DFT results

Compound; Space group; System; observed; Functional; Second-order elastic constant C33 [GPa]; Second-order elastic constant C44 [GPa]; Poisson's ratio (Voigt–Reuss–Hill average); Longitudinal acoustic velocity (polycrystalline average) [km/s]; v_t (polycrystal) [km/s]; Θ_D (elastic) [K]
w-boron nitride; P63mc, #186; 8 GPa; "BN (F-43m): Poisson's ratio 0.12 (single crystal, dense-aggregate value from single-crystal elastic constants); BN (wurtzite, P63mc) at ambient pressure: longitudinal speed of sound 16000 m/s, or 16 km/s (orientational average, inelastic X-ray scattering), transverse speed of sound 11450 m/s (orientational average, inelastic X-ray scattering), Debye temperature 1400 K (300 K)"; PBEsol; 1115; 341.7; 0.134; 16.33; 10.62; 1933